[MS2] GaAlAg2Se4 (space group I-4) (remark: doubtful: it includes the strain energy of another functional's geometry): energy of formation = -0.51 eV per atom
[GGA-PBEsol] SnPdTi6 (space group P3): volume = 16.4 Å³ per atom
[r²SCAN] Mg2Zn2S3Se (space group P3m1), on the lattice of Cd2Zn2S3Se: calculated band gap = 2.45 eV
[r2SCAN+rVV10] VLi2RbS4 (space group Ama2): electrons per atom (filled shells, Rb 4p) = 6.0, band centre from the valence band top (filled shells, Rb 4p) = -10.09 eV, electrons per atom (filled shells, V 3d) = 3.8, band centre from the valence band top (filled shells, V 3d) = -2.42 eV, electrons per atom (filled shells, S 3p) = 4.8, band centre from the valence band top (filled shells, S 3p) = -1.90 eV
[HSE06] SnCu2BaS4 (space group P3_121): calculated band gap = 1.60 eV [measured: band gap = 1.88 eV (UV-vis diffuse reflectance)]
[r²SCAN] Zn11NiSr (space group C2/m): field gradient Vzz (Sr) = 2.71 ×10²¹ V/m², field gradient's asymmetry (Sr) = 0.87, quadrupole coupling size (Sr) = 20.0 MHz, highest NQR line (Sr) = 3.12 MHz, field gradient Vzz (Ni) = -1.00 ×10²¹ V/m², field gradient's asymmetry (Ni) = 0.21
[LDA] Al4NAs2Bi (space group I-4): lowest optical phonon at the zone centre (negative if imaginary) = 86.52 cm⁻¹
[r²SCAN] TiSc3N4 (space group Cmmm), spin-orbit: if heavy: resistivity at 300 K of a square wire 8 nm wide in r2SCAN, with any correction for spin-orbit coupling = 26.7 μΩ cm